First-principles data

DFT-PBEsol predicts that KRb3Br4F4 (Amm2) has an incompressibility of 22 GPa.
DFT-r2SCAN predicts that tetragonal LaB4 (P4/mbm) has a mean La Bader volume of 19.1 Å3 and a mean B Bader volume of 9.3 Å3.
DFT-r2SCAN predicts that SrTiRh (P4/nmm) has a shortest Ti–Rh distance of 2.51 Å and a shortest Sr–Rh distance of 3.37 Å.
DFT-r2SCAN predicts that monoclinic EuBS3O12 (C2/c) has a hull distance of 0.0 meV per atom, an E_coh per atom of 4.91 eV atom⁻¹ and a density ρ of 3.43 g/cm3.
DFT-r2SCAN predicts that monoclinic La3Au4Si2 (C2/m) has an avg. Bader charge (La) of 1.68 e, an avg. Bader charge (Au) of -1.09 e and an avg. Bader charge (Si) of -0.33 e.
DFT-r2SCAN gives tetragonal BaLaAu2 (P4/mmm) a mean Ba Bader volume of 28.4 Å3, a mean La Bader volume of 22.2 Å3 and a mean Au Bader volume of 33.5 Å3.
DFT-HSE06 predicts that monoclinic Na2BrF8 (C2/m) has a theoretical band gap of 3.62 eV.
DFT-r2SCAN predicts that Sc2Se (Cmcm) has a spectral reflectance R(λ) at 450 nm of 31 %, a spectral reflectance R(λ) at 550 nm of 42 %, a spectral reflectance R(λ) at 633 nm of 44 % and a spectral reflectance R(λ) at 650 nm of 44 %.
r2SCAN+rVV10 gives SnClF (Pnma) an enthalpy of formation of -1.85 eV atom⁻¹.
DFT-HSE06 gives InAl4N5 (R-3m) (at 8 GPa) a theoretical E_g (direct) of 4.891 eV. As measured, Al0.8In0.2N (alloy, P63mc) has a band gap of 4.44 eV (film, in the basal plane, 300 K, spectroscopic ellipsometry).
DFT-r2SCAN predicts that orthorhombic K2Ir(NH3)Cl5 (Pnma) has a b-axis electron effective mass of 0.71 m0, an electron effective mass along the a axis of 1.4 m0 and an electron effective mass along c of 1.4 m0.
r2SCAN with HSE06 band edges predicts that O vacancy in Bi3(TeO6)(BO3) (P63) (site 6c at 0.21 0.75 0.34) (remark: further charges may be stable) has a zero-phonon transition energy for electron capture by the q = +2 defect of 2.14 eV, a Franck-Condon shift d_FC for capture of an electron by a center of charge +2 of 1.67 eV, a mean phonon energy of the q → q − 1 electron-capture transition with q = +2 of 40 meV, a lower-bound estimate of the Huang–Rhys parameter S for electron trapping in charge state +2 of 41.6 and a classical CC-diagram barrier to nonradiative electron trapping by a defect of charge +2 of 0.03 eV.
DFT-r2SCAN gives tetragonal ThCu2Si2 (I4/mmm) an a-axis plasma energy of 4.0 eV and a Drude plasma energy ħω_p in the c direction of 3.1 eV.
r2SCAN+rVV10 gives GaP(111)B deposited on InSe(0001) (P-6m2) a shortest interatomic distance across the interface of 3.64 Å and an interfacial dipole energy of 0.18 eV.
DD-PBE0+SOC gives tetragonal Ga2Te5 (I4/m) a theoretical E_g (direct) of 1.386 eV. In the lab, Ga2Te5 (I4/m) shows a smallest direct gap of 1.36 eV (film, optical absorption corrected for scattering).
DFT-r2SCAN gives tetragonal CaLaAlO4 (I4mm) a density ρ of 5.31 g/cm3, an energy above the lowest-energy combination of other phases of 29 meV per atom and an E_coh per atom of 6.47 eV atom⁻¹.